DFT results

Formula, Symmetry, System, Functional, Result, lab value
trigonal In3Ni2, "P-3m1, #164", "Cu substituting for In (11-fold site), substitution level 1/18", r2SCAN, lattice constant a 4.366 Å; lattice constant c 5.250 Å; mean distance from the doped site to its 11 nearest neighbours 2.801 Å; change in volume per atom -1.509 %, -
tetragonal GaRh3Y2Ge4, "P-4m2, #115", -, r2SCAN, lattice constant a 4.156 Å; lattice constant c 10.32 Å, -
orthorhombic MoZrSi, "Pnma, #62", -, r2SCAN, lattice constant a 6.986 Å; lattice constant b 3.523 Å; lattice constant c 8.220 Å; density 7.068 g/cm³; mean distance to the nearest neighbour 2.599 Å; shortest distance between two atoms 2.523 Å, -
cubic Nb2SrBaO6, "Fm-3m, #225", under 5 GPa, r2SCAN, lattice constant a 8.071 Å; density 6.403 g/cm³; mean distance to the nearest neighbour 2.185 Å; shortest distance from Ba to its first shell of neighbours 2.853 Å; longest distance from Ba to its first shell of neighbours 2.853 Å; change in volume -2.491 %, -
wurtzite BN, -, "Cl substituting for N, substitution level 1/36", r2SCAN, lattice constant a 2.562 Å; lattice constant c 4.248 Å; mean distance from the doped site to its 4 nearest neighbours 1.852 Å; change in volume per atom 2.369 %, -
tetragonal Cu2VNbGe4, "P4mm, #99", "Mo substituting for vanadium, substitution level 1/4", r2SCAN, lattice constant a 3.643 Å; lattice constant c 8.807 Å; mean distance from the doped site to its 12 nearest neighbours 2.785 Å; change in volume per atom 0.470 %, -
rhombohedral Pb2SeBr2, "R-3m, #166", -, r2SCAN+rVV10, lattice constant a 4.362 Å; lattice constant c 29.62 Å; density 6.668 g/cm³; mean distance to the nearest neighbour 3.045 Å, -
cubic InLi, "Fd-3m, #227", -, SCAN, lattice constant a 6.788 Å, a = 6.789 Å (NaTl type)
KInSe2, C2/c, -, vdW-DF-cx, lattice constant a 11.456 Å; lattice constant b 11.445 Å; lattice constant c 15.748 Å; cell angle β 100.44 degrees, -
B2NP, P3m1, at 4 GPa, HSE06, lattice constant a 2.857 Å; lattice constant c 4.821 Å; density 3.246 g/cm³; mean distance to the nearest neighbour 1.678 Å; shortest distance from N to its first shell of neighbours 1.582 Å; longest distance from N to its first shell of neighbours 1.719 Å, -
1T-TaS2, "P-3m1, #164", +2.4% uniaxial deformation along [11-20], r2SCAN+D3(BJ), lattice constant a 3.370 Å; lattice constant c 5.901 Å; density 6.915 g/cm³; mean distance to the nearest neighbour 2.462 Å; shortest distance from S to its first shell of neighbours 2.462 Å; longest distance from S to its first shell of neighbours 2.474 Å, "unstrained TaS2 (1s, P-3m1): density 7.1 g/cm³ (pycnometry); unstrained TaS2 (α, CdI2 type (C6), P-3m1): a = 3.346, c = 5.86 Å (X-ray diffraction)"
orthorhombic SiP, Cmc21, -, LDA, lattice constant a 3.487 Å; lattice constant b 20.342 Å; lattice constant c 13.160 Å, "a = 3.526, b = 20.563, c = 13.666 Å (293 K, diffraction, on the paper's own axes)"
orthorhombic TiGeO4, "Cmmm, #65", -, r2SCAN, lattice constant a 6.384 Å; lattice constant b 6.420 Å; lattice constant c 2.894 Å, -
triclinic SnPb3Se4, "P-1, #2", -, r2SCAN, lattice constant a 4.341 Å; lattice constant b 7.519 Å; lattice constant c 7.522 Å, -
monoclinic Au2ThK2Te4, "C2/m, #12", -, PBEsol, lattice constant a 16.77 Å; lattice constant b 4.541 Å; lattice constant c 8.195 Å, -
shandite Sn2Co3S2, -, -, r2SCAN, lattice constant a 5.361 Å; lattice constant c 13.02 Å, "a = 5.359, c = 13.115 Å (rhombohedral shandite-type, 10 K, hexagonal setting, neutron powder diffraction)"
Zr2Ge, -, "(101) thin film, thickness t ≈ 10 Å", PBEsol, lattice constant a 6.591 Å; lattice constant b 8.495 Å; mean distance to the nearest neighbour 2.771 Å; height between the outermost atoms 8.771 Å, -
monoclinic CdBi2S4, "C2/m, #12", -, vdW-DF3-opt2, lattice constant a 13.109 Å; lattice constant b 3.996 Å; lattice constant c 14.581 Å; cell angle β 116.54 degrees, "a = 13.12, b = 3.986, c = 14.623 Å (single crystal, 296.2 K, single-crystal X-ray diffraction, on the paper's own axes)"
rhombohedral Ni3PtO6, "R3, #146", -, r2SCAN, lattice constant a 4.992 Å; lattice constant c 13.48 Å; density 7.998 g/cm³; mean distance to the nearest neighbour 1.929 Å; shortest distance from O to its first shell of neighbours 1.909 Å; longest distance from O to its first shell of neighbours 2.150 Å, -
rhombohedral Ga4InN2As3, "R3m, #160", -, r2SCAN, lattice constant a 3.743 Å; lattice constant c 46.80 Å; density 5.670 g/cm³; mean distance to the nearest neighbour 2.218 Å; shortest distance between two atoms 1.923 Å, -
rhombohedral ScY3O6, "R-3, #148", "As substituting for Sc (site 1 of 2), substitution level 1/4", HSE06, lattice constant a 9.439 Å; lattice constant c 10.95 Å; mean distance from the doped site to its 6 nearest neighbours 2.135 Å; change in volume per atom 0.361 %, -
monoclinic InVO4, C2/m, -, HSE06, lattice constant a 10.29 Å; lattice constant b 9.427 Å; lattice constant c 7.042 Å; density 4.616 g/cm³; mean distance to the nearest neighbour 1.759 Å; β of the conventional cell 104.7 °, "a = 10.271, b = 9.403, c = 7.038 Å (powder X-ray diffraction, on the paper's own axes); InVO4 (phase not stated): density 4.61 g/cm³ (crystalline phase)"
B2 CoFe, Pm-3m, -, PBEsol, lattice constant a 2.800 Å; density 8.685 g/cm³; mean distance to the nearest neighbour 2.425 Å; shortest distance from Co to its first shell of neighbours 2.425 Å; longest distance from Co to its first shell of neighbours 2.425 Å, "a = 2.85 Å (B2, 298 K), density 8.2 g/cm³ (wairauite)"
tetragonal Ti4N5, "I4/m, #87", -, r2SCAN, lattice constant a 6.670 Å; lattice constant c 4.134 Å; density 4.722 g/cm³; mean distance to the nearest neighbour 2.042 Å; shortest distance from N to its first shell of neighbours 2.042 Å; longest distance from N to its first shell of neighbours 2.204 Å, -
orthorhombic SnHf2, "Cmmm, #65", -, r2SCAN, lattice constant a 4.473 Å; lattice constant b 14.16 Å; lattice constant c 4.074 Å; density 12.24 g/cm³; mean distance to the nearest neighbour 3.015 Å; shortest distance from Hf to its first shell of neighbours 2.999 Å, -
orthorhombic Tl3H2F, "Immm, #71", under 1.5 GPa, r2SCAN, lattice constant a 3.754 Å; density 9.127 g/cm³; mean distance to the nearest neighbour 2.629 Å; mean distance from the Tl site to its 6 nearest neighbours 2.681 Å, -
rhombohedral Al2Hf5N3, "R-3m, #166", -, r2SCAN, lattice constant a 3.175 Å; lattice constant c 50.85 Å, -
M-type TaLuO4, "C2/c, #15", "H substituting for O (3-fold site), 6.25% H substitution", r2SCAN, lattice constant a 6.854 Å; lattice constant b 10.81 Å; lattice constant c 5.044 Å; mean distance from the doped site to its nearest neighbour 1.873 Å; change in volume per atom -0.583 %, -
hexagonal W3TaSe8, "P-6m2, #187", +1.6% (0001) biaxial strain, r2SCAN+rVV10, lattice constant a 3.400 Å; lattice constant c 26.01 Å; density 8.699 g/cm³; mean distance to the nearest neighbour 2.562 Å; shortest distance from Se to its first shell of neighbours 2.554 Å; longest distance from Se to its first shell of neighbours 2.584 Å, -
tetragonal TaNaN2, "I-42d, #122", -, r2SCAN, lattice constant a 5.331 Å; lattice constant c 8.792 Å; density 6.166 g/cm³; mean distance to the nearest neighbour 2.076 Å, -